1. Zr<sub>2</sub>Gd<sub>2</sub>O<sub>7</sub> pyrochlore: DFT (r2SCAN) highest phonon frequency ω<sub>max</sub> 779 cm⁻¹, arithmetic mean of the phonon frequencies 317 cm⁻¹, Θ<sub>D</sub> from the first moment of the phonon DOS 608 K, maximum phonon gap 59 cm⁻¹, energy of zero-point lattice vibrations 58.9 meV per atom, specific heat capacity at constant volume c<sub>V</sub> (T = 298 K) 0.361 J g⁻¹ K⁻¹ [experiment: Debye temperature 513.3 K (from elastic constants, ultrasonic pulse-echo)]
2. triclinic SnZnF<sub>4</sub> [P-1, No. 2]: DFT (r2SCAN) highest phonon frequency ω<sub>max</sub> 504 cm⁻¹, highest zone-centre LO frequency 502 cm⁻¹, arithmetic mean of the phonon frequencies 219 cm⁻¹, Θ<sub>D</sub> from the first moment of the phonon DOS 420 K, maximum phonon gap 0 cm⁻¹, energy of zero-point lattice vibrations 40.7 meV per atom
3. α-MnMoO4-type VCrO<sub>4</sub>: r2SCAN+U highest phonon frequency ω<sub>max</sub> 1026 cm⁻¹, highest zone-centre LO frequency 1022 cm⁻¹, arithmetic mean of the phonon frequencies 425 cm⁻¹, Θ<sub>D</sub> from the first moment of the phonon DOS 816 K, maximum phonon gap 59 cm⁻¹, energy of zero-point lattice vibrations 79.1 meV per atom
4. NASICON-type Zr<sub>2</sub>Na<sub>4</sub>Si<sub>3</sub>O<sub>12</sub>: DFT (r2SCAN) highest phonon frequency ω<sub>max</sub> 1104 cm⁻¹, highest zone-centre LO frequency 1104 cm⁻¹, arithmetic mean of the phonon frequencies 400 cm⁻¹, Θ<sub>D</sub> from the first moment of the phonon DOS 767 K, maximum phonon gap 270 cm⁻¹, energy of zero-point lattice vibrations 74.4 meV per atom